{"compound": "monoclinic In3Al2NP4", "space_group": "Cm", "system": "neutral indium self-interstitial (In_i), 30 atoms/cell", "method": "r²SCAN+D3(BJ)", "M_tot per cell [μ_B]": 1}
{"compound": "tetragonal Sr-La-Mg-In compound SrLaMgIn", "space_group": "P4mm", "method": "DFT-r2SCAN", "cell volume per atom [Å3/atom]": 33.2}
{"compound": "tetragonal strontium gold zinc germanide (Sr2Au4Zn3Ge)", "space_group": "P-4m2", "method": "DFT-r2SCAN", "N(EF) with SOC [per eV per atom]": 0.32}
{"compound": "monoclinic Cu2CdGeSSe3", "space_group": "Cm", "system": "at p = 1 GPa", "method": "DFT-r2SCAN", "remark": "without LO-TO splitting", "highest optical phonon frequency at Γ [1/cm]": 346}
{"compound": "CsCl-type FeSi", "system": "single antimony impurity atom", "method": "DFT-r2SCAN", "ΔH_sol(Sb on Si site) [eV]": 3.82, "enthalpy of solution of Sb substituting for Si at the solubility limit [eV]": 3.82, "change in supercell volume on replacing one silicon atom with antimony [Å³]": 11.3}
{"compound": "cubic lanthanum zinc germanide (La6Zn23Ge)", "space_group": "Fm-3m", "method": "DFT-r2SCAN", "mean atoms-in-molecules (AIM) basin volume for La [Å³]": 22.5, "mean atoms-in-molecules (AIM) basin volume for Zn [Å³]": 17.7, "mean atoms-in-molecules (AIM) basin volume for Ge [Å³]": 29.4}
{"compound": "PbAl2O4", "space_group": "Ama2", "system": "at 300 K", "method": "DFT-r2SCAN", "frequency at 50% cumulative lattice thermal conductivity [1/cm]": 124, "frequency at 90% cumulative lattice thermal conductivity [1/cm]": 448}
{"compound": "rocksalt LaSb", "experiment": "volume = 33.93 Å³/atom (diffraction)", "method": "HSE06+D3", "cell volume per atom [Å3/atom]": 33.0}
{"compound": "monoclinic barium zinc oxide (Ba2ZnO3)", "space_group": "C2/c", "method": "DFT-r2SCAN", "formation energy relative to the convex hull [meV per atom]": 0.0, "E_coh [eV per atom]": 4.80, "density ρ [g/cm^3]": 6.17}
{"compound": "trigonal strontium lanthanum nickel antimonide (SrLaNi2Sb2)", "space_group": "P-3m1", "method": "DFT-r2SCAN", "K0 [GPa]": 72}
{"compound": "tetragonal Mg-Hf-Zn compound MgHfZn", "space_group": "P4/nmm", "method": "DFT-PBEsol", "N(E) within ~0.2 eV of EF [states/eV per atom]": 0.614, "GH [GPa]": 39.30, "polycrystalline Young's modulus (Hill) [GPa]": 99.60, "elastic tensor component C11 [GPa]": 113.4, "elastic tensor component C12 [GPa]": 35.96, "elastic tensor component C13 [GPa]": 63.60}
{"compound": "tetragonal barium aluminum tantalum oxide (Ba2AlTaO6)", "space_group": "P4/mmm", "method": "DFT (LDA)", "remark": "doubtful", "effective mass of electrons [m_e]": 0.41}
{"compound": "Mo5Cr4", "space_group": "I4/mmm", "method": "SevenNet-l3i5 (machine-learned potential)", "elastic tensor component C44 [GPa]": 65.16, "Voigt-Reuss-Hill Poisson ratio ν_VRH": 0.383}
{"compound": "orthorhombic Co-Cu-Ag-Al compound Co4CuAgAl2", "space_group": "Cmmm", "method": "DFT-PBEsol", "lowest q = 0 optical phonon frequency ν_opt (minus sign if imaginary) [1/cm]": -40.08}
{"compound": "tetragonal calcium rhodium indium silicide (Ca2Rh5InSi2)", "space_group": "P4/mbm", "method": "DFT-r2SCAN", "unscreened Drude plasma frequency ħω_p [eV]": 3.09, "minimum unscreened plasma energy over polarizations [eV]": 2.25, "lowest plasmon energy [eV]": 12.96, "plasmonic quality factor −ε1/ε2 at 633 nm": 0.18, "solar absorptance of an opaque sample [%]": 46, "visible transmittance T_vis at a film thickness of 10 nm [%]": 30}
{"compound": "rhombohedral sodium vanadium oxide (NaVO3)", "space_group": "R3c", "system": "(01-12)-oriented surface", "method": "r²SCAN+rVV10", "E_surf [J m-2]": 0.75}
{"compound": "trigonal magnesium gallium telluride (Mg2Ga2Te5)", "space_group": "P-3m1", "method": "r²SCAN+rVV10", "rms vibrational amplitude of magnesium along a single axis at T = 298 K [Å]": 0.143, "rms vibrational amplitude of gallium along a single axis at T = 298 K [Å]": 0.121, "rms vibrational amplitude of tellurium along a single axis at T = 298 K [Å]": 0.121}
{"compound": "monoclinic SrTaO2N", "space_group": "Cc", "method": "r²SCAN shifted to the HSE06 gap", "real part of the refractive index for E ∥ c at 589 nm": 2.28, "index of refraction along a at a wavelength of 589 nm": 2.71, "nb(589 nm)": 2.71}
{"compound": "Ba2SrC6F5", "space_group": "P-6m2", "system": "(0001) surface", "method": "DFT-r2SCAN", "E_surf [J m-2]": 0.48}
{"compound": "monoclinic zinc palladium chloride (ZnPdCl5)", "space_group": "C2/c", "method": "DFT-r2SCAN", "formation enthalpy [eV per atom]": -0.89}
{"compound": "tetragonal Mn-Co-Rh-Ga compound MnCoRh4Ga2", "space_group": "P4/mmm", "method": "DFT-r2SCAN", "formation enthalpy [eV per atom]": -0.54}
{"compound": "rhombohedral cerium protactinium carbide (CePaC2)", "space_group": "R-3m", "method": "DFT-HSE06", "density ρ [g/cm^3]": 9.27}
{"compound": "β-Ga2O3(001) covered by La3Se4", "method": "DFT-r2SCAN", "interface energy E_int [J m-2]": -0.36}
{"compound": "double perovskite Y2NiMnO6", "experiment": "ordered moment = 3.12 μB (for Mn, 10 K, neutron powder diffraction), ordered moment = 1.77 μB (for Ni, 10 K, neutron powder diffraction)", "method": "DFT-HSE06", "largest sphere-integrated Mn moment magnitude [μ_B]": 2.70, "largest sphere-integrated Ni moment magnitude [μ_B]": 1.67}